FeCuSO (P4/nmm, Z = 2, 296 K, diffraction) | experimental | unit cell volume 126 Å³
CaSn3 (L1_2, Pm-3m, 4 atoms per cell) | experimental | unit cell volume 106 Å³
Fe2MnSi (L21, Fm-3m, 16 atoms per cell, 298 K) | experimental | unit cell volume 182 Å³
MgV2O4 (magnesiocoulsonite, spinel, Fd-3m, 56 atoms per cell, natural mineral) | experimental | unit cell volume 590 Å³
CsBa2N15 (Pnma, 72 atoms per cell, diffraction) | experimental | unit cell volume 1260 Å³
K3TaF8 (P63mc, Z = 2, 298 K, diffraction) | experimental | unit cell volume 373 Å³
YbNiAl (hexagonal ZrNiAl type, P-62m, 9 atoms per cell, 300 K, powder XRD) | experimental | unit cell volume 158 Å³
Ti2O3 (corundum, R-3c, hexagonal axes, 30 atoms per cell) | experimental | unit cell volume 312 Å³
Na2U2SiO8F2 (I41/amd, Z = 4, diffraction) | experimental | unit cell volume 891 Å³
InN (P63mc, 4 atoms per cell) | experimental | unit cell volume 61 Å³
Hf6Co16Si7 (Th6Mn23 type (G phase), Fm-3m, 116 atoms per cell) | experimental | unit cell volume 1480 Å³
Dy (hcp, P63/mmc, 2 atoms per cell) | experimental | unit cell volume 63 Å³
FeF3 (R-3c, hexagonal axes, 24 atoms per cell, diffraction) | experimental | unit cell volume 312 Å³
N2H8PO3F (Pna21, Z = 4, 252 K, diffraction) | experimental | unit cell volume 542 Å³
FePt (P4/mmm, 2 atoms per cell) | experimental | unit cell volume 27 Å³
BaCu2As2 (ThCr2Si2 type, I4/mmm, Z = 2, single crystal, 300 K, single-crystal X-ray diffraction) | experimental | unit cell volume 199 Å³
Hf3Rh5 (Pbam, 16 atoms per cell, diffraction) | experimental | unit cell volume 254 Å³
BaMg2Ge2 (ThCr2Si2 type, I4/mmm, 10 atoms per cell) | experimental | unit cell volume 247 Å³
KFe4Sb12 (filled skutterudite, Im-3, 34 atoms per cell) | experimental | unit cell volume 778 Å³
Cs2WBr6 (cubic, Fm-3m, Z = 4) | experimental | unit cell volume 1220 Å³
Fe2VO4 (cubic spinel (inverse), Fd-3m, Z = 8, ceramic, powder X-ray diffraction) | experimental | unit cell volume 599 Å³
K4GeO4 (P-1, Z = 2, diffraction) | experimental | unit cell volume 331 Å³
LiBiF4 (I41/a, Z = 4, diffraction) | experimental | unit cell volume 318 Å³
KSn (I41/acd, 64 atoms per cell, diffraction) | experimental | unit cell volume 2420 Å³
Au5Ba (CaZn5 type, P6/mmm, Z = 1) | experimental | unit cell volume 127 Å³
CuH14C5N2Cl4 (P212121, 104 atoms per cell, 298 K, diffraction) | experimental | unit cell volume 1230 Å³
CaTl3 (ordered Cu3Au type, Pm-3m, Z = 1) | experimental | unit cell volume 111 Å³
Cu6GeWS8 (catamarcaite, hexagonal, P63mc, Z = 2) | experimental | unit cell volume 607 Å³
H2C3SN (P212121, 56 atoms per cell, 293 K, diffraction) | experimental | unit cell volume 720 Å³
Li3PO4 (Pnma, Z = 4, diffraction) | experimental | unit cell volume 316 Å³
KNbO3 (perovskite, Pm-3m, 5 atoms per cell, cubic perovskite cell) | experimental | unit cell volume 65 Å³
MnS (γ, wurtzite, P63mc, 4 atoms per cell) | experimental | unit cell volume 89 Å³